GW (G₀W₀@HSE06) gives orthorhombic Sn$_2$SeTe (Pmn2$_1$) a computed VBM–CBM gap of 0.80 eV.
DD-r²SCANH gives chalcopyrite zinc germanium diarsenide (I-42d) a computed VBM–CBM gap of 0.89 eV. As measured, it has a band gap of 1.16 eV (thermal gap, extrapolated to 0 K, conductivity).
r2SCAN meta-GGA gives tetragonal Sr$_2$Au$_4$ZnSn$_3$ (P-4m2) a computed VBM–CBM gap of 0.00 eV.
r²SCANh gives C3H6N8O (P21/c) (at 2 GPa) a computed VBM–CBM gap of 4.01 eV.
r²SCAN+D3(BJ)-ATM predicts that the (010) face of monoclinic Ti$_3$VC$_2$N$_2$ (Cm) (5.9 Å thin film) has a computed VBM–CBM gap of 0.00 eV.
HSE12s gives Nb3Ru4In (R-3m) (+1.5% biaxial strain in the (0001) plane, other dimensions held) a computed VBM–CBM gap of 0.00 eV.
HSE06 hybrid DFT predicts that orthorhombic LiBi$_3$O$_4$At$_2$ (Amm2) has a computed VBM–CBM gap of 1.78 eV.
r2SCAN meta-GGA predicts that rhombohedral Ni$_4$Sb$_3$Se$_5$ (R3) has a computed VBM–CBM gap of 0.00 eV.
LC-ωPBE gives tetragonal Cs$_5$P$_5$Se$_{12}$ (P-4) (structure from r2SCAN with the rVV10 vdW correction) a computed VBM–CBM gap of 6.61 eV. As measured, Cs5P5Se12 (P-4) has an optical gap of 2.17 eV (approximate, absorption edge).
HSE06 hybrid DFT predicts that zinc blende magnesium selenide (F-43m) ((001) in-plane biaxial strain of -1.2%) has a computed VBM–CBM gap of 3.65 eV. Experimentally, unstrained MgSe (zincblende, F-43m) has a band gap of 4.0 eV.
HSE06 hybrid DFT gives orthorhombic Sr$_2$CeMgS$_5$ (Cmc2$_1$) a computed VBM–CBM gap of 1.91 eV.
TPSSh gives Cd4S2SeTe (I-42m) a computed VBM–CBM gap of 1.43 eV.
HSE06 hybrid DFT gives Hg5CdS3Se3 (P3m1) a computed VBM–CBM gap of 0.20 eV.
HSE06 hybrid DFT predicts that monoclinic VFe$_3$As$_4$ (Pm) has a computed VBM–CBM gap of 0.00 eV.
HSE06 hybrid DFT gives orthorhombic Ba$_2$ZnP$_2$ (Ibam) a computed VBM–CBM gap of 1.21 eV.
vdW-DF3-opt2 gives stannite copper cadmium tin selenide a computed VBM–CBM gap of 0.00 eV. In the lab, it shows a band gap of 0.98 eV.
DFT (PBEsol) gives BaSrLa2F10 (C2) a computed VBM–CBM gap of 6.73 eV.
DFT (PBEsol) gives ErPdBi (F-43m) (remark: 4f levels left out) a computed VBM–CBM gap of 0.00 eV.
DFT-LDA gives Mg3GaSn4 (Pmmm) a computed VBM–CBM gap of 0.00 eV.
optPBE-vdW gives rhombohedral LuSnSbTe$_4$ (R3m) a computed VBM–CBM gap of 0.51 eV.
DFT (PBEsol) gives monoclinic Mg$_2$Cd$_2$S$_3$Se (Cm) a computed VBM–CBM gap of 1.73 eV.
r²SCAN+D4 gives tetragonal BNH$_2$ (P4$_3$2$_1$2) (external pressure of 1 GPa) a computed VBM–CBM gap of 5.26 eV.
HSE06 hybrid DFT predicts that BaGdAuSe2S (Cmcm) has a computed VBM–CBM gap of 1.97 eV.
B3LYP predicts that forsterite (dimagnesium silicate) has a computed VBM–CBM gap of 6.99 eV. Experiment gives Mg2SiO4 (Pnma) a band gap of 8.7 eV (forsterite, 300 K, normal-incidence specular reflectance).
HSE06+D3 gives hexagonal RuN$_3$O$_3$I (P6$_3$mc) a computed VBM–CBM gap of 1.92 eV.
LAK gives cubic CsZnH$_3$ (Pm-3m) a computed VBM–CBM gap of 0.00 eV.
HSE06 hybrid DFT predicts that tetragonal copper magnesium tin sulfide (Cu$_2$MgSnS$_4$) (P-42m) has a computed VBM–CBM gap of 1.17 eV. In experiments on Cu2MgSnS4 (I-42m), the band gap is 1.6 eV.
HSE06 hybrid DFT predicts that monoclinic MgBi$_2$O$_4$ (C2/m) has a computed VBM–CBM gap of 3.23 eV.
HSE06 hybrid DFT predicts that CoMoF6 (R-3) (remark: not the ground state; doubtful) has a computed VBM–CBM gap of 2.25 eV.
WC predicts that tetragonal Ti$_2$CuPd$_5$ (I4/mmm) has a computed VBM–CBM gap of 0.00 eV.
HSE06 hybrid DFT predicts that monoclinic BaPtAs$_2$ (Cm) has a computed VBM–CBM gap of 0.00 eV.
HSE06 hybrid DFT gives monoclinic NaFeSe$_2$ (C2/c) a computed VBM–CBM gap of 2.14 eV.